GGA-PBEsol run on GaMnRh2 in No. 225 finished: calculated bandgap energy = 0.00 eV
r²SCAN run on AgCs3F6 in No. 139 finished: V_zz(Ag) = -26.0 ×10²¹ V/m², electric field gradient asymmetry η at the silver nucleus = 0.00
r²SCAN+rVV10 run on C3H10N10O2 in No. 2 finished: volume per atom = 8.5 Å³/atom [experimental value: volume 9.01 Å³/atom (173 K, diffraction)]
r²SCAN+rVV10 run on Hf2Te (100) on a LaYO3 (110) substrate finished: shortest interatomic distance across the interface = 2.03 Å, interfacial dipole energy = 2.93 eV
r²SCAN+rVV10 run on La3NbS5 in P21/m finished: formation energy from the elements = -2.15 eV/atom
r²SCAN+D3(BJ) run on Ba3GeS5 in No. 215 finished: mean high-frequency relative permittivity = 4.364, polarization-averaged long-wavelength refractive index = 2.089, extraordinary minus ordinary refractive index = 0.000
HSE run on MnMoO4 (manganese(II) molybdate) in No. 8 finished: calculated minimum vertical gap between the valence and conduction bands = 2.58 eV, density ρ = 4.93 g/cm3, formation energy with respect to competing phases = 124 meV/atom [experimental value: MnMoO4 (α, C2/m): density 4.05 g/cm³ (297 K, pycnometry)]
r²SCAN + spin-orbit coupling run on ZnSnAs2 (zinc tin diarsenide) in No. 115 (remark: The undoped crystal's own electrons and holes change the coefficient by 10 μV/K or more up to 10¹⁸ per cm³ at 300 K, up to 10¹⁹ at 600 K and up to 10²⁰ at 900 K, and the second set's often at heavier doping and lower temperature too. Those values, of which some even have their sign reversed, hang on the gap, and on giving electrons and holes the same relaxation time. r2SCAN usually makes a gap too narrow. HSE06 gives these bands a gap of 0.42 eV) finished: Seebeck coefficient along a at zero doping and T = 300 K = -166 uV/K, Seebeck coefficient along a at zero doping and T = 600 K = -139 uV/K, Seebeck coefficient along a at zero doping and T = 900 K = -114 uV/K, undoped thermopower at 300 K with ∇T along c = -156 uV/K, undoped thermopower at 600 K with ∇T along c = -129 uV/K, undoped thermopower at 900 K with ∇T along c = -87 uV/K
r²SCAN run on Ca2Mg3Pd2 in No. 12 finished: interband imaginary permittivity ε″ at 3 eV = 4.9, interband imaginary permittivity ε″ at 5 eV = 3.6
r²SCAN run on Mo2N in Pbcn, (100) surface, ending in 2 Mo over N and, on the other side, ending in N over 2 Mo finished: mean surface energy γ = 2.47 J m-2, directionally averaged mean tensile surface stress f = 1.4 N/m
r²SCAN run on CaCuGa in No. 44 finished: average Bader charge of Ca = 1.35 e, average Bader charge of Cu = -0.68 e, average Bader charge of Ga = -0.68 e
r²SCAN run on As2O6Pb in No. 162 finished: averaged LO-phonon energy E_LO = 48 meV